Formula, Symmetry, System, Functional, Remark, Result, lab value
CaTlP, P4/nmm, -, r2SCAN+rVV10, -, mass per unit volume 5.76 g cm⁻³; E_hull (compound itself excluded from the hull) 99 meV atom⁻¹; cohesive energy 3.46 eV atom⁻¹; DOS at the Fermi level 0.24 per eV per atom, -
InN, -, +2.4% biaxial strain parallel to (0001), GGA-PBEsol, -, single-crystal elastic constant C44 52.18 GPa; energy difference ΔE with respect to the unstrained lattice 12.73 meV atom⁻¹; mean biaxial stress (tension positive) 5.577 GPa; Poisson's ratio (Voigt–Reuss–Hill average) 0.300; longitudinal wave velocity of the polycrystalline aggregate 5.302 km s⁻¹; transverse sound velocity v_t of the polycrystalline aggregate 2.832 km s⁻¹, "InN (P63mc): C44 = 55 GPa (film, grazing-incidence inelastic x-ray scattering)"
BiSbSTe2, R3m, "sheet, 2 monolayers", PBE+D3(BJ), -, cleavage energy E_cl 0.53 J/m^2, -
B5N2Sb2As, C2, -, r²SCAN, -, theoretical band gap 1.17 eV, -
tetragonal Mn2PtSn, -, -, r²SCAN, -, mass per unit volume 10.67 g cm⁻³; cohesive energy 4.20 eV atom⁻¹; DOS at the Fermi level 0.28 per eV per atom, -
BiScO2Br2, Pmma, -, r2SCAN+rVV10, -, heat of formation -2.13 eV atom⁻¹, -
GaAlN2, Cm, -, HSE06@PBE, -, theoretical band gap 4.05 eV, -
GaAl2N2As, I-4m2, -, PET-MAD-S 1.6 (machine-learned potential), -, lowest optical phonon frequency at Γ (imaginary shown as negative) 144.8 1/cm, -
Al4AsBi3, P-4m2, -, GGA-PBEsol, -, lowest optical phonon frequency at Γ (imaginary shown as negative) 33.09 1/cm, -
Na2FeTeO6, R3, -, r2SCAN+U, -, mass per unit volume 4.41 g cm⁻³; E_hull (compound itself excluded from the hull) 16 meV atom⁻¹, -
Li2Si, R-3m, -, r²SCAN, -, heat of formation -0.23 eV atom⁻¹, -
diamond (C), -, external pressure of 4 GPa, GGA-PBEsol, -, theoretical band gap 4.06 eV, "C (diamond, Fd-3m) at ambient pressure: band gap = 5.4 eV (300 K)"
AcAgH3, Pm-3m, -, r²SCAN, -, net magnetization 0.14 μB per atom, -
Ti2BeAl4Si, P4/mmm, -, r²SCAN, -, net magnetization 0.00 μB per atom, -
Ge3Sn2SiN8, Pm, "uniaxially strained by +3% along [100], zero transverse strain", HSE06@PBE, -, theoretical direct band gap 2.498 eV, -
GaYN2, P-4m2, -, PET-OMAD-S (machine-learned potential), -, heat of formation -0.93 eV atom⁻¹, -
Pd4ZnAl3, Im-3m, -, "r2SCAN, from the optical spectrum", -, intraband plasma energy ħω_p 7.97 eV, -
wurtzite GaP, P63mc, -, HSE03, -, theoretical band gap 1.91 eV, "GaP (P63mc): band gap = 2.19 eV (nanostructure, film, 10 K, photoluminescence excitation)"
Li3AlF6, C2, -, GGA-PBEsol, -, net magnetization 0.00 μB per atom, -
Ag3Sb, Pmm2, -, DFT-LDA, -, lowest optical phonon frequency at Γ (imaginary shown as negative) 57.97 1/cm, -
D022 TaAl3, -, -, GGA-PBEsol, -, "density of states N(E) averaged over approximately E_F ± 0.2 eV 0.157 states/eV per atom; ⟨v_F⟩ 3.502 10⁵ m/s; intraband plasma frequency ω_p (isotropic average) 1.976 eV; ħω_p,ab 1.937 eV; ω_p ∥ c 2.051 eV; (ρλ)_avg over directions 49.64 10⁻¹⁶ Ω m²", -
MgMnSi, P4/nmm, -, r²SCAN, -, mass per unit volume 3.39 g cm⁻³; E_hull (compound itself excluded from the hull) 106 meV atom⁻¹; cohesive energy 3.38 eV atom⁻¹; DOS at the Fermi level 0.24 per eV per atom, -
BaAlGeH, P3m1, -, GGA-PBE, -, V/N 21.8 Å^3/atom, "volume = 21.32 Å³/atom (300 K, diffraction)"
CsBr4Cl, P21/m, -, "r2SCAN+rVV10 with independent particles and HSE06's gap, at long wavelengths", -, Δn(ω→0) in the IPA 0.714; n(0) (IPA) 2.10, -
hexagonal BaVS3, -, -, HSE06+D3(BJ), -, largest local spin magnetic moment μ_spin 1.312 μB, -
AlCl3, C2/m, "sheet, 1 layer", PET-MAD-S 1.6+D3(BJ) (machine-learned potential), -, cleavage energy E_cl 0.21 J/m^2, -
MgTiB4, P6/mmm, -, GGA-PBEsol, -, resistivity ρ at 300 K 6.8 μΩ-cm, -
KPd3As2, R-3m, -, r²SCAN, -, mass per unit volume 6.25 g cm⁻³; cohesive energy 3.51 eV atom⁻¹; DOS at the Fermi level 0.417 per eV per atom, -
FeCo3B4, Pm, +1% uniaxial strain along [001], PET-OMat-S (machine-learned potential), -, V/N 7.8 Å^3/atom, -
Cs2GeCl6, Fm-3m, -, GGA-PBEsol, -, lowest optical phonon frequency at Γ (imaginary shown as negative) 50.54 1/cm, -
half-Heusler TiCoAs, -, -, PET-OMat-S+D3(BJ) (machine-learned potential), without LO-TO splitting, highest phonon wavenumber at q = 0 (without LO–TO splitting) 296 1/cm, -
LiMn4AlAs4, I-42m, -, r²SCAN, -, V/N 20.6 Å^3/atom, -